Computed values

According to r2SCAN, tetragonal Pd₆SbTe₂ [#107] has a resistivity times mean free path along worst axis of 92.2 ×10⁻¹⁶ Ω m². At the r2SCAN with HSE06 band edges level, Al vacancy in defect chalcopyrite HgAl2Se4 [I-4] (site 2b at 0 0 0.5, in the growth that favours it most) (remark: further charges may be stable) shows a formation energy with Fermi level at valence band top (charge -3) of 6.96 eV. According to PBEsol, rhombohedral Pd₂NiAu [#166] (remark: without LO-TO splitting) has a top optical phonon of 255 cm⁻¹. According to r2SCAN, hexagonal Hf₆MnP₂ [#189] has a net moment of 0.00 μB per atom. At the SG4 level, Zn2Hg4TeSSe4 [Cm] (1 + 1 superlattice) shows a volume of 26.8 Å³ per atom. At the HSE06 level, monoclinic Lu₂ZnPtO₆ [#12] (lattice parameters set to La₂ZnPtO₆ values) shows a calculated smallest direct gap of 3.211 eV and a hole mass (harmonic mean over directions) of 1.640 m_e. At the RPBE level, spinel HgCr₂Se₄ shows a net moment of 0.86 μB per atom. Experimentally, it has a net moment of 0.857 μB/atom (give or take 0.1, at 2 K, by magnetometry, on a single crystal). At the r2SCAN+rVV10, for its lowest face level, orthorhombic V₆Cr₅Co [#71] shows a surface energy of 2.97 J/m² and a work function of 3.75 eV. At the HSE06 level, TaF5 [Cc] shows a calculated band gap of 7.92 eV. According to r2SCAN, monoclinic ZnCm₂TiO₆ [#14] has an energy above hull of 7 meV/atom, a cohesive energy of 6.22 eV/atom, a density of 9.76 g/cm³, a net moment of 0.00 μB per formula unit and a formation energy with spin-orbit coupling of -3.128 eV/atom. According to r2SCAN, a statistically disordered mixed crystal of SrAg₀.₂₅Cu₀.₇₅As [#194] has an energy of formation of -0.93 eV per atom. At the r2SCAN level, ScTa2Os4IrB2 [P4/mbm] shows a volume of 13.6 Å³ per atom. At the r2SCAN+rVV10 level, the W(110)–monolayer phosphorene interface (remark: the sheet didn't stay whole) shows a unrelaxed work of separation of 4.63 J/m², a spacing of 2.03 Å, a work function of the contact of 4.96 eV and a change of vacuum level on adding the sheet of -0.583 eV. According to r2SCAN with HSE06 band edges, Eu_Zn in monoclinic Zn₂GeSiN₄ [#4] (Wyckoff position 2a (0.08, 0, 0.37)) has a transition level above valence band (+1/0) of 2.39 eV and a transition level below conduction band (+1/0) of 1.77 eV. According to r2SCAN, Ti3GeO [Cmcm] has a colour CIELAB (L*) of 79, a colour CIELAB (a*) of -2, a colour CIELAB (b*) of 6 and a colour CIELAB (C*) of 6. According to r2SCAN, monoclinic Nb₂Co₃Pt₄ [#12] has an elastic constant (C44) of 161 GPa, an elastic constant (C55) of 95.8 GPa, an elastic constant (C66) of 119 GPa, an elastic constant (C15) of 30.1 GPa, an elastic constant (C25) of 20.2 GPa and an elastic constant (C35) of -55.6 GPa. According to r2SCAN, orthorhombic Sm₃GaO₆(1 1 0) [#36] has a surface energy of 1.09 J/m². According to r2SCAN, rhombohedral PdPt₃Sb₈ [#148] has a states at Fermi level with spin-orbit coupling of 0.12 per eV per atom. According to r2SCAN with HSE06 band edges, V on Zn's site in brannerite-type ZnV2O6 [C2/m] (in the growth that favours it most) has a formation energy with Fermi level at valence band top (charge +3) of -5.68 eV, a formation energy with Fermi level at valence band top (charge +2) of -4.01 eV, a formation energy with Fermi level at valence band top (charge +1) of -2.04 eV and a formation energy with Fermi level at valence band top (charge 0) of 0.83 eV. At the r2SCAN level, Y6Mg23Ga [Fm-3m] shows a mean Bader basin volume (Y) of 21.4 Å³, a mean Bader basin volume (Mg) of 24.7 Å³ and a mean Bader basin volume (Ga) of 38.0 Å³. At the r2SCAN+rVV10 level, NbAs(001) on Sb₂S₃(101) shows a shortest distance across of 2.34 Å. At the PBEsol level, zinc-blende AlN ((001) biaxial strain, ε = +1.5%) shows a volume of 10.6 Å³ per atom. As measured, unstrained AlN (P63mc) has a volume of 10.43 Å³/atom (diffraction). According to r2SCAN, tetragonal OsRh₂Ir₂Pt [#99] has an energy of formation of -0.01 eV per atom. According to r2SCAN+SOC, hexagonal Sc₃FeIn₃Ge₂ [#189] has a density of states within about 0.2 eV of the Fermi level of 0.279 states/eV per atom. At the PET-OMat-S (machine-learned potential) level, AgCuAu2Sn2 [Immm] (+2% uniaxial strain along [100]) shows a volume of 19.9 Å³ per atom. According to r2SCAN, tetragonal Ba₂NbS₄ [#139] has a largest atomic moment of 0.35 μB, a magnetisation of 0.00 T, a size of the spin polarisation at Fermi level of 0.00 % and a lead of parallel spins over the best other order of -5 meV per magnetic atom. According to r2SCAN+rVV10, orthorhombic C₁₂H₁₂CoN₁₀O₂ [#41] has a density of 1.76 g/cm³. At the r2SCAN+rVV10 level, monoclinic Y₆Sb₂AsTe₃ [#12] shows an interband ε2 (3 eV) of 7.6 and an interband ε2 (5 eV) of 10. According to r2SCAN, orthorhombic Mo₂VSi₃ [#38] has a density of states within about 0.2 eV of the Fermi level of 0.514 states/eV per atom. At the HSE06 level, tetragonal MgBe₂S₃ [#119] shows a volume of 16.8 Å³ per atom. According to r2SCAN, orthorhombic YbAl₂Se₄ [#66] has a mean Bader charge (Yb) of 1.54 e, a mean Bader charge (Al) of 2.23 e and a mean Bader charge (Se) of -1.50 e. According to r2SCAN, tetragonal Ba₂Zn₇Ga [#115] has a plasma frequency of 4.29 eV, a rms Fermi velocity of 4.82 ×10⁵ m/s, a resistivity times mean free path of 14.8 ×10⁻¹⁶ Ω m², a lowest plasma frequency of 3.12 eV, a highest plasma frequency of 4.77 eV and a resistivity times mean free path along best axis of 11.9 ×10⁻¹⁶ Ω m².